[DFT-PBEsol] rocksalt strontium sulphide, +1.5% biaxial strain in (001), no Poisson relaxation: harmonic average of the effective mass of holes over crystal directions = 0.512 m0, energy difference ΔE with respect to the unstrained lattice = 4.849 meV/atom, ⟨σ_∥⟩ (tension positive) = 1.914 GPa
[hybrid DFT (HSE06)] K2TlSb [Fm-3m] (remark: without LO-TO splitting): ω_max(Γ) = 128 cm⁻¹
[DFT-PBEsol] ferroelectric sodium nitrite: calculated minimum vertical band gap = 2.575 eV [experiment: optical gap 3.14 eV (single crystal, 298 K, approximate, optical absorption edge)]
[r²SCAN+rVV10] TeO2 [Pnma]: volume = 14.2 Å³ per atom [experiment: TeO2 (P41212): volume 14.66 Å³/atom (diffraction)]